Simulation summary

Calculations on GaI in Pnma, no. 62 with r2SCAN+rVV10 yield a magnetic moment of 0.00 μB per atom.
Calculations on Be₃TiN₃ in P6̄m2, no. 187 with r2SCAN+rVV10 yield a ΔEf of -1.39 eV per atom.
With r²SCAN, we obtain for MgMn₄Co₂Ni₃ in Pm, no. 6 a mass per unit volume of 7.31 g/cm^3, a cohesive energy of the solid of 4.01 eV per atom and an electronic density of states at the Fermi level N(EF) of 0.265 per eV per atom.
Calculations on ScNb₄C₅ in I4/m, no. 87 with r²SCAN yield a spin polarization of the current (negative for minority spin) of 0.0 %, a lowest intraband plasma frequency over all polarization directions of 4.63 eV, a maximum plasma frequency over all directions of 5.83 eV, a mean resistivity scaling figure of merit ρ0λ of 12.6 10⁻¹⁶ Ω m², a best-axis ρλ product of 9.9 10⁻¹⁶ Ω m² and a ρλ along the worst axis of 14.5 10⁻¹⁶ Ω m².
Calculations on AlGeF₅ in P2₁, no. 4 with r²SCAN yield a mass per unit volume of 3.67 g/cm^3, an energy above the lowest-energy combination of other phases of 75 meV atom⁻¹ and a cohesive energy of the solid of 4.77 eV per atom.
With r2SCAN, quasi-harmonic to first order, we obtain for PbB2O4 in Pbcn an αV/3 at 300 K (r2SCAN) of 16.5 ppm/K, a thermodynamic Gruneisen parameter γth at T = 300 K from the r2SCAN meta-GGA of 1.06, a r2SCAN thermal pressure coefficient at 300 K of 2.14 MPa/K, a coefficient of thermal expansion αa in the a direction at 300 K calculated with r2SCAN of -0.1 ppm/K, a r2SCAN lattice thermal expansion coefficient (1/b)(db/dT) at 300 K of -5.9 ppm/K and a thermal expansion coefficient along the c axis at 300 K calculated with r2SCAN of 55.4 ppm/K.
With PBEsol, we obtain for SrCoSi₂O₆ in C2/c, no. 15 a computed band gap of 0.17 eV.
With r²SCAN, we obtain for Cu₄NiO₅ in C2/m, no. 12 a V/N of 9.9 Å3/atom.
Calculations on FeCr₅S₈ in C2/m, no. 12 with r²SCAN yield a mass per unit volume of 4.01 g/cm^3, an energy above the lowest-energy combination of other phases of 17 meV atom⁻¹, a cohesive energy of the solid of 4.23 eV per atom and an electronic density of states at the Fermi level N(EF) of 0.15 per eV per atom.
With r2SCAN+rVV10, we obtain for InAl3As4 in I-42m a magnetic moment of 0.00 μB per atom.
With r²SCAN, we obtain for K₂HfO₃ in Cmcm, no. 63 a mass per unit volume of 4.76 g/cm^3, an energy above the lowest-energy combination of other phases of 5 meV atom⁻¹ and a cohesive energy of the solid of 5.48 eV per atom.
Calculations on Ni₄H in Pm3̄m, no. 221 with r²SCAN yield a mass per unit volume of 8.84 g/cm^3, an energy above the lowest-energy combination of other phases of 51 meV atom⁻¹, a cohesive energy of the solid of 4.14 eV per atom and an electronic density of states at the Fermi level N(EF) of 1.18 per eV per atom.
With PBEsol, we obtain for CdZnSSe in P3m1 a computed Eg (direct) of 1.103 eV. Measurements on Cd0.5Zn0.5S0.5Se0.5 (wurtzite, P63mc) find a band gap of 2.45 eV (film, 300 K, optical transmission).
With PBE, we obtain for a MnP-type PdSi(100) slab in Pnma, no. 62 (11.2 Å thin film) a work function Φ of 4.85 eV.
With r2SCAN+rVV10, we obtain for Na4CdAs2 in R-3m a V/N of 27.8 Å3/atom.
With r²SCAN, we obtain for BaZrB₂O₆ in C2, no. 5 a magnetic moment of 0.00 μB per atom.